First-principles data

Within HSE06+SOC, hole-type charge carriers in triclinic HgTeO3 (space group P-1, No. 2) is found to have a maximum power factor divided by relaxation time at 300 K of 8.4 ×10¹⁰ W/(m K² s), a maximum power factor divided by relaxation time at 600 K of 17 ×10¹⁰ W/(m K² s) and a maximum power factor divided by relaxation time at 900 K of 22 ×10¹⁰ W/(m K² s).

hexagonal Co3FeSc2(10-10) (space group P63/mmc, No. 194) (12.6 Å thick layer) was studied in HSE (remark: doubtful: it includes the strain energy of another functional's geometry), where its surface energy γ equals 1.6 J m⁻².

monoclinic Ti2ZrPb3O9 (space group Cm, No. 8) was studied in r²SCAN, where its electron effective mass me* along the b direction equals 0.70 m_0 and its conduction-band effective mass at 33° from the normal to the (001) plane equals 0.78 m_0.

monoclinic AcBaSiO3N (space group P21/c, No. 14) was studied in r²SCAN, where its G equals 54 GPa and its elastic modulus equals 137 GPa.

rhombohedral Fe3B7O13F (space group R3c, No. 161) was studied in r²SCAN+U, where its incompressibility equals 149 GPa.

Within Boltzmann equation in r²SCAN+U, rhombohedral BaNi2As2O8 (space group R-3, No. 148) is found to have a κC/(κP + κC) at T = 300 K (r2SCAN+U phonon BTE) of 8.00 % and a mean relative phonon linewidth at 300 K (BTE, r2SCAN+U) of 2.10 %.

cubic BiAgCu4 (space group F-43m, No. 216) was studied in r²SCAN, where its copper 3d occupation number per atom equals 9.8, its centroid of the occupied Cu 3d PDOS (EF = 0) equals -2.85 eV, its silver 4d occupation number per atom equals 9.8, its centroid of the occupied Ag 4d PDOS (EF = 0) equals -4.99 eV, its bismuth 6s occupation number per atom equals 1.9 and its centroid of the occupied Bi 6s PDOS (EF = 0) equals -11.05 eV.

Within PBEsol+DMFT, cubic perovskite MnKCl3 (under biaxial strain of -3% in the (111) plane) is found to have a calculated energy band gap of 4.3 eV.

hexagonal YSeF (space group P63/mmc, No. 194) was studied in r²SCAN+D3(BJ), where its cell volume per atom equals 21 Å^3/atom. Experimentally, YSeF (Pnma) has a volume of 21.28 Å³/atom (diffraction).

Within r²SCAN, orthorhombic Rh2La7Ge2 (space group Imm2, No. 44) is found to have a plasma frequency ωp of 1.58 eV, a root mean square (RMS) electron velocity on the Fermi surface of 1.93 ×10⁵ m/s, a ρ·λ of 41.9 ×10⁻¹⁶ Ω m², an ωp,min of 1.33 eV, a largest principal plasma frequency of 1.96 eV and a resistivity scaling figure of merit ρλ for the best axis of 28.5 ×10⁻¹⁶ Ω m².

Sn3TeSe2 (space group Immm) was studied in HSE, where its calculated Eg (with SOC) equals 0.16 eV.

Pd4Ag (space group R-3m) was studied in r²SCAN, where its saturation magnetization equals 0.19 T and its spin polarization at EF equals -70 %.